First-principles data

Hf4MoS [C2/m] was studied in r2SCAN (remark: metallic, and in good metals electrons carry most of the heat), where its bulk over shear modulus equals 2.05, its longitudinal sound speed equals 4.32 km/s, its transverse sound speed equals 2.35 km/s, its mean sound speed equals 2.62 km/s, its Debye temperature equals 288 K and its minimum lattice thermal conductivity equals 0.68 W/(m K). Within r2SCAN+rVV10, Sn2TeSe [Pmc21] is found to have a formation energy of -0.36 eV per atom. BaLaCrTiO6 [Pmma] was studied in HSE06, where its computed band gap equals 2.48 eV. Holes in Cu2GaBSe4 [I-4] was studied in HSE06+SOC, where its highest power factor over relaxation time (300 K) equals 9.9 ×10¹⁰ W/(m K² s), its highest power factor over relaxation time (600 K) equals 35 ×10¹⁰ W/(m K² s) and its highest power factor over relaxation time (900 K) equals 59 ×10¹⁰ W/(m K² s). Ti3MoC3N [R3m] was studied in PET-OMat-S (machine-learned potential), where its bulk modulus equals 269 GPa. Within r2SCAN+U and HSE06, MoSb4O12 [I4/mmm] is found to have an electronic permittivity of 4.20, an ionic permittivity of 7.82, a refractive index of 2.05, a birefringence of 0.131, a reflectance below the gap of 0.118 and an electronic polarisability of 26.3 Å³ per formula unit. MgCd2Te2Se [P1] was studied in PBEsol, where its volume equals 31.7 Å³ per atom. VCo2Rh [P4/mmm] was studied in r2SCAN, where its absorption of a small sphere in water (400 to 700 nm) equals 7.5 μm²/μm³ and its absorption of a small sphere in water (700 to 1350 nm) equals 2.7 μm²/μm³. Within r2SCAN shifted to the HSE06 gap, cation-ordered wurtzite Zn3WN4 is found to have a refractive index at long wavelengths of 2.47, an electronic permittivity of 6.11, a refractive index at 589 nm of 2.58, a birefringence at long wavelengths of 0.058, a birefringence at 589 nm of 0.071 and a Abbe number of 19. Within r2SCAN+rVV10 shifted to the HSE06 gap, SrAs4 [P41212] is found to have a refractive index at long wavelengths of 2.96, an electronic permittivity of 8.74, a refractive index at 589 nm of 3.78, a birefringence at long wavelengths of 0.090, a birefringence at 589 nm of 0.285 and an onset of direct absorption at 1 per μm of 1.85 eV. ErMn6Ge6 [P6/mmm] was studied in r2SCAN, where its mean Bader charge (Er) equals 1.54 e, its mean Bader charge (Mn) equals 0.26 e and its mean Bader charge (Ge) equals -0.52 e. Within r2SCAN with HSE06 band edges, indium replacing lead (InPb) in Ca2Pb [Pnma] (at the allowed chemical potentials that minimize its formation energy) is found to have a formation energy with Fermi level at valence band top (charge 0) of 0.16 eV and a formation energy with Fermi level at valence band top (charge -1) of 0.17 eV. Cs2HfO3 [Cmcm] was studied in r2SCAN, where its density equals 6.33 g/cm³, its energy above competing phases equals -71 meV/atom and its cohesive energy equals 5.40 eV/atom. VS2 [P63mc] was studied in r2SCAN+rVV10, where its elastic constant (C11) equals 184 GPa, its elastic constant (C12) equals 56.2 GPa, its elastic constant (C13) equals 10.8 GPa, its elastic constant (C33) equals 40.6 GPa and its elastic constant (C44) equals 11.5 GPa. CdZn5SSe5 [Cm] was studied in PET-OMAD-S (machine-learned potential), where its volume equals 22.7 Å³ per atom. TlErS2 [R-3m] was studied in r2SCAN+rVV10, where its bulk over shear modulus equals 1.73, its longitudinal sound speed equals 3.67 km/s, its transverse sound speed equals 2.10 km/s, its mean sound speed equals 2.33 km/s, its Debye temperature equals 237 K and its minimum lattice thermal conductivity equals 0.51 W/(m K). Within r2SCAN+rVV10, TbSn3Bi5 [P3m1] (no spin) is found to have a volume of 34.7 Å³ per atom. Within r2SCAN, BaLu2O4 [Pnma] (at 600 K) is found to have a median speed (heat carriers along the best direction) of 2.0 km/s and a median lifetime (heat carriers along the best direction) of 3.5 ps. C2/c ZrMo2O8(001) on Pm-3m SrTiO3(110) was studied in r2SCAN+rVV10, where its work of separation equals 1.14 J/m², its shortest distance across equals 1.99 Å and its interface dipole equals 1.21 eV. C14H8Se2 [P21/c] was studied in HSE06, where its computed least direct gap equals 3.10 eV and its computed band gap with spin-orbit coupling equals 3.10 eV. Within r2SCAN, LiBS3 [Pnma] is found to have a nearest neighbours (B–S) of 1.92 Å and a nearest neighbours (Li–S) of 2.48 Å. AlPO4 [I-42m] was studied in r2SCAN, where its electronic permittivity by r2SCAN equals 2.47. In experiments on AlPO4 (P3221), the electronic permittivity is 2.32 (in the basal plane, optical value quoted from Weber's handbook). Within HSE06, selenium replacing aluminum (SeAl) in non-crystalline Al40O60 (at.%) (remark: this method missed its lab check; a learned potential made the glass; only 3 of 6 sites gave a value) is found to have a standard deviation over sites of the vertical level above valence band (charge +1 to 0) of 0.29 eV. non-crystalline Ge26As17Sb13Se44 was studied in r2SCAN+rVV10 (remark: a learned potential made the glass; this method failed its lab check; its conductivities tend to be low), where its Allen-Feldman thermal conductivity (600 K) equals 0.165 W/(m K).